Computed values

In experiments on unstrained NiYSb (F-43m), the volume is 20.96 Å³/atom (diffraction). At the LDA level, half-Heusler NiYSb (-1.6% biaxial strain in the (001) plane) shows a mean atomic volume of 19.6 Å^3/atom.
At the r2SCAN level, ErNi₅B₂ (Immm) shows a mean atomic volume of 10.8 Å^3/atom.
At the r2SCAN+rVV10 level, Sn$_{2}$NaRbAs$_{2}$ (P3m1) shows a theoretical smallest valence-to-conduction band separation at the same k-point of 0.67 eV and a theoretical band gap including spin-orbit coupling of 0.61 eV.
At the r2SCAN level, Au$_{13}$Ge$_{2}$ (P$\bar{1}$) shows a mean Au Bader volume of 18.9 Å³ and a mean Ge Bader volume of 14.1 Å³.
At the r2SCAN level, Pd$_{4}$OsSc$_{5}$ (P4/mmm) shows a heat of formation of -0.87 eV per atom.
According to r2SCAN, a (001)-oriented TcMo$_{2}$TaSc$_{17}$O$_{36}$ surface (P1) has a surface energy of 0.84 J/m^2.
At the r2SCAN level, Al$_{7}$IrY$_{2}$Ge$_{4}$ (P$\bar{4}$2$_{1}$m) shows a V$_{zz}$(Y) of -2.21 ×10²¹ V/m² and an electric field gradient asymmetry η at the yttrium nucleus of 0.39.
At the r2SCAN with hybrid band edges level, Si$_{0.9}$Y$_{0.1}$O$_{1.95}$/4H-SiC (remark: a learned potential made the glass; this method failed a lab check: barrier for electrons) shows a conduction band offset of Si$_{0.9}$Y$_{0.1}$O$_{1.95}$ with respect to 4H-SiC of 2.963 eV.
At the HSE06 level, SrNiS$_{2}$O$_{8}$ (R$\bar{3}$) shows a theoretical E$_{g}$ of 5.83 eV.
At the r2SCAN+U level, Mn$_{3}$CaCs$_{4}$F$_{12}$ (Im$\bar{3}$m) shows a heat of formation of -3.20 eV per atom.
At the r2SCAN level, TiZr$_{4}$Mg$_{2}$ (Cmmm) shows a N(E$_{F}$) of 0.86 per eV per atom.
According to r2SCAN, Sn$_{4}$Ni$_{3}$La$_{4}$ (R3) has a heat of formation of -0.51 eV per atom.
At the r2SCAN level, Pt$_{5}$W (P$\bar{6}$2m) shows a stiffness matrix element C33 of 450.4 GPa, a stiffness matrix element C44 of 41.27 GPa, a Poisson's ratio ν$_{H}$ in the Hill approximation of 0.386, a v$_{L}$ (polycrystal) of 4.313 km s⁻¹, a polycrystalline shear wave velocity of 1.857 km s⁻¹ and a Debye temperature derived from elastic moduli of 251.9 K.
At the r2SCAN level, Co$_{3}$Si (Pmmn) shows an unscreened free-electron (Drude) plasma energy of 5.16 eV, a lowest principal unscreened plasma frequency of 4.62 eV, a lowest bulk plasmon energy of 20.08 eV, a localized surface plasmon resonance quality factor −ε$_{1}$/ε$_{2}$ at 633 nm of 0.36, a solar absorptance α$_{s}$ (opaque) of 34 % and a daylight transmittance of a 10 nm film of 21 %.
According to HSE06 with spin-orbit coupling where it matters, over all directions, BiLa$_{3}$O$_{7}$ (Cmcm) has an electron effective mass of 0.78 m_0.
At the r2SCAN + spin-orbit coupling level, C$_{14}$H$_{14}$Br$_{4}$O$_{5}$ (P$\bar{1}$) shows a r2SCAN E$_{g}$ w/ SOC of 3.76 eV.
According to r2SCAN, ZrRhPtAu (Pmmm) has a heat of formation of -0.84 eV per atom.
At the PBEsol level, a neutral vacant In site ($\mathrm{Va_{In}}$) in InMn$_{4}$Nb (F$\bar{4}$3m) (24-atom cell, from the pure elements) shows an E$_{f}$ of 3.04 eV.
At the r2SCAN+rVV10 level, the (201) surface of BiSbS3 (Pnma) (ending in S over Bi, from the bulk band edges) shows an E$_{vac}$ − E$_{CBM}$ of 4.34 eV.
At the r2SCAN level, monoclinic AlNbO4 (C2/m) (at 300 K) shows a median mean free path of heat-carrying phonons of 57 nm, a median v$_{g}$ (heat carriers) of 3.7 km s⁻¹ and a τ$_{median}$ of heat-conducting phonons of 13 ps.
According to PBEsol, PtTiGe (P4$_{2}$/mmc) has a mean atomic volume of 17.7 Å^3/atom.
At the r2SCAN+rVV10 level, a (100)-oriented Nb$_{2}$Te$_{3}$ surface (C2/m) (outermost layer Te, subsurface 2 Te) shows an out-of-plane displacement of outer tellurium atoms (positive away from the slab centre) of -0.02 Å.
At the r2SCAN level, the Mössbauer hyperfine parameters of 119Sn in Sn$_{4}$RhRu (I4/mcm) shows a Sn IS vs. CaSnO$_{3}$ or SnO$_{2}$ of 1.93 mm/s, a Mössbauer quadrupole splitting of tin of 0.85 mm/s, a V$_{zz}$(Sn) of -9.60 ×10²¹ V/m² and an electric field gradient asymmetry η at the tin nucleus of 0.65.
At the mBEEF level, 1T-NbS$_{2}$ shows an electronic density of states near the Fermi level (within about 0.2 eV) of 0.600 states/eV per atom and a mean Fermi speed of 4.494 10⁵ m/s.
In experiments on TaN (P-62m), the volume is 11.34 Å³/atom (diffraction). At the revTPSS level, epsilon-TaN (P$\bar{6}$2m) shows a mean atomic volume of 11.3 Å^3/atom.
At the r2SCAN level, Au4InGaSn2 (Imma) shows a theoretical band gap including spin-orbit coupling of 0.00 eV.
At the r2SCAN level, Ir$_{3}$Rh$_{3}$GeAs$_{3}$ (P$\bar{6}$m2) shows a total magnetic moment per atom of 0.00 Bohr magnetons per atom.
At the r2SCAN+U level, LaCrF6 (R-3m) shows a Curie–Weiss θ of 0.34 K.
At the r2SCAN+rVV10 level, bilayer Cu3Te2O6Br2 shows a work of separation of 0.267 J/m^2, a shear stiffness K$_{s}$ of 18.1 GPa/nm and a vertical separation Δz from the lower layer's top atom to the upper layer's bottom atom of 2.160 Å.
At the r2SCAN level, Cd substituting for Au in CaPdAu (C2/m) (1 in 12) shows a substitution energy E$_{sub}$ of 0.48 eV.
According to r2SCAN, IrRh$_{2}$LaB (P4/mmm) has a V$_{zz}$(La) of 3.84 ×10²¹ V/m², an electric field gradient asymmetry η at the lanthanum nucleus of 0.00, a magnitude of the La quadrupole coupling constant of 19.1 MHz, a highest NQR transition frequency for La of 4.10 MHz and a V$_{zz}$(Rh) of -4.73 ×10²¹ V/m².
At the r2SCAN+rVV10 level, HgCdTe2 (Cm) shows an E$_{hull}$ of 5 meV atom⁻¹, an atomisation energy per atom of 2.10 eV per atom, a ρ$_{calc}$ of 6.80 g/cm3 and a SOC-corrected formation energy of -0.339 eV per atom.